Calculated properties

In5P2As3 in I-4m2, -0.8% biaxial strain in the (110) plane by hybrid DFT (HSE06) → computed direct band gap 0.787 eV, energy relative to the unstrained structure 1.013 meV atom⁻¹, average in-plane stress (σ_xx + σ_yy)/2 (tensile > 0) -0.724 GPa; vs lab value: In5P2As3 (alloy, F-43m): band gap 0.79 eV (film, 77 K, photoluminescence)
Na2PtSe2 in Cmc21 by DFT (r2SCAN) → index of refraction for a-polarized light 3.073, refractive index for light polarized along the b axis 2.169, n_c 2.368